Formula  Symmetry  Case  experiment  Functional  Remark  Result
Ag  Fm-3m  at 6 GPa  Ag (Fm-3m) at ambient pressure: bulk modulus 100 GPa (approximate value)  GGA-PBEsol  -  bulk modulus K 154 GPa
fluorite-type lanthanum dihydride  Fm3̄m, #225  biaxial ε_∥ = +1%, (001) plane  unstrained LaH2 (Fm-3m): resistivity 30 μΩ cm (295 K)  r2SCAN meta-GGA  -  bulk resistivity at room temperature 22 uOhm cm
lithium zinc germanate  Pc, #7  -  -  r2SCAN meta-GGA  -  crystallographic density D_x 4.16 g cm⁻³; formation energy ΔE_cp relative to the most competing phases -35 meV/atom; atomisation energy per atom 4.53 eV atom⁻¹
BiSbTe₃  R3m, #160  2D slab, 3 monolayers  -  SevenNet-l3i5+D3(BJ) (machine-learned potential)  -  cleavage energy E_cl 0.4 J/m^2
CdBaAsH  P3m1, #156  -  -  HSE06 hybrid DFT  -  calculated electronic band gap 1.7 eV
Ga2S3  Imm2  -  Ga2S3 (Cc): cohesive energy 3.92 eV per atom (heats of formation); Ga2S3 (α): density 3.65 g/cm³  r²SCAN+rVV10  -  crystallographic density D_x 3.65 g cm⁻³; formation energy ΔE_cp relative to the most competing phases -33 meV/atom; atomisation energy per atom 3.87 eV atom⁻¹
SnCdSe₂  P4̄m2, #115  -  -  r2SCAN meta-GGA  -  crystallographic density D_x 4.844 g cm⁻³; mean nearest-neighbour (NN) spacing 2.737 angstrom; a-axis lattice constant 4.475 angstrom; c-axis length 6.661 angstrom; average nearest-neighbor distance at the 4-coordinate Sn site 2.905 angstrom
CrBaO₃  I4/mcm, #140  -  -  r2SCAN meta-GGA  -  site magnetic moment (max.) 1.64 Bohr magnetons; magnetic polarization J 0.00 T; ferromagnetic stabilization energy relative to the lowest competing magnetic order -45 meV per magnetic atom
Pm₄Sr₂H₂O₇  C2/m, #12  -  -  HSE06 hybrid DFT  4f levels left out  calculated E_g^dir 4.41 eV
ordered Zr₀.₅Ti₀.₅O₂  Pnc2, #30  -  Zr0.5Ti0.5O2 (Pbcn): refractive index 2.2 (film, at 500 nm)  PBEsol, of the electrons alone, at long wavelengths  -  refractive index (RI) 2.456; birefringence magnitude 0.201
antimony thiophosphate  C222₁, #20  -  -  the Bethe-Salpeter equation (on r²SCAN's bands)  -  Bethe-Salpeter binding energy E_b of the first singlet exciton 0.179 eV; offset above S_1 of the lowest singlet exciton that is not optically dark 0.000 meV; ΔE_ST 49.1 meV
Si, doped with 10^20.25 cm⁻³ Ga and 10^20.6 cm⁻³ C, grown at 900 °C with 10^0 bar of hydrogen, annealed at 725 °C  -  -  -  VASP (PBEsol with hybrid band edges)  -  log10 of the p-type carrier density in 1/cm³ 20.25; acceptor energy level 0.0431 eV; supersaturation in energy terms 1.45 eV
ReTiPb₂O₆  I4/m, #87  -  -  r2SCAN meta-GGA  -  crystallographic density D_x 9.91 g cm⁻³; formation energy ΔE_cp relative to the most competing phases 55 meV/atom; atomisation energy per atom 5.45 eV atom⁻¹
NbTi₃N₄  P4/mmm, #123  -  -  GGA-PBEsol  -  density of states within about 0.2 eV of the Fermi energy 0.406 states/eV per atom; Voigt–Reuss–Hill shear modulus 185.2 GPa; aggregate Young's modulus Y (VRH) 463.1 GPa; elastic stiffness constant C11 536.9 GPa; elastic stiffness constant C12 265.9 GPa; elastic stiffness constant C13 123.0 GPa
MgSiF₆·2H₂O  P1̄, #2  -  -  r²SCAN+rVV10  -  energy of exfoliation 22.9 meV Å⁻²
K3MnCl5  P63/mcm  -  -  r²SCAN+rVV10  -  crystallographic density D_x 2.54 g cm⁻³; formation energy ΔE_cp relative to the most competing phases 63 meV/atom; atomisation energy per atom 3.47 eV atom⁻¹
zinc-blende AlP  F-43m  +1.2% biaxial strain in the (110) plane  -  GFN1-xTB (tight binding)  -  wavenumber of the lowest-lying optical phonon at the Brillouin zone centre (negative if imaginary) 352.4 cm-1
Mn₃Zn₂Si₅N₁₀  Cm, #8  -  -  r2SCAN meta-GGA  -  crystallographic density D_x 4.54 g cm⁻³; formation energy ΔE_cp relative to the most competing phases 60 meV/atom; atomisation energy per atom 5.14 eV atom⁻¹
HfLi₂Br₆  R3̄, #148  -  -  r²SCAN+rVV10  -  volume 26 Å^3/atom
ZnNaP  P4/nmm, #129  -  -  HSE06 hybrid DFT  -  net magnetic moment μ 0.0 μB per atom
rock-salt BaTe  Fm-3m  at 1 GPa  -  GGA-PBEsol  -  Hill-averaged Poisson ratio 0.281; isotropic aggregate V_P 3.378 km/s; transverse elastic wave velocity in the polycrystal 1.863 km/s; Debye temperature from elastic constants 179.6 K
Al₂GaN₃  I4/mmm, #139  biaxial ε_∥ = -1.5%, (100) plane  -  r2SCAN meta-GGA  -  volume 8 Å^3/atom
MgLiSi  F4̄3m, #216  -  -  phonons alone in r²SCAN, at 300 K  -  electron mean free path λ at 300 K (r2SCAN) 6.9 nm
Be₂TbSi₂  I4/mmm, #139  -  -  r2SCAN meta-GGA  -  enthalpy of formation -0.4 eV atom⁻¹